First-principles data

formula	symmetry	experimental value	functional	result
ReTeS	F-43m	-	DFT-r2SCAN	mean ε_∞ 15.30
La2MgTiO6	P2_1/c	static permittivity = 27.6 (powder, microwave resonator)	DFT-r2SCAN	mean ε_∞ 4.80; orientationally averaged static dielectric constant ε(0) 31.0; mean energy ⟨ħω⟩ of the polar phonon modes 71 meV; mean phonon energy 41 meV
AgCu3In4Te8	P1	-	r2SCAN+rVV10 and r2SCAN	mean ε_∞ 11.41
HgCdTe2	Pmn21	-	r2SCAN+rVV10 and r2SCAN	mean ε_∞ 10.09
Hf3SnO8	P2	Hf3SnO8 (alloy, Pbcn): static permittivity = 13 (dielectric measurement)	DFT-r2SCAN	mean ε_∞ 4.30; orientationally averaged static dielectric constant ε(0) 17.9; mean energy ⟨ħω⟩ of the polar phonon modes 77 meV; mean phonon energy 45 meV
TeSO4	Ima2	-	DFT-r2SCAN	mean ε_∞ 4.07